Computed values

At the DFT-PBEsol level, tetragonal PtNiCuAl3 intermetallic (space group P4mm) (remark: doubtful) shows a ħω_p,c of 5.104 eV. At the AM05 level, WC-type NbN (remark: doubtful) shows a ħω_p,c of 1.491 eV. As measured, NbN (Fm-3m) has a plasma energy of 8.89 eV (film, Drude-Lorentz fit to a published dielectric function).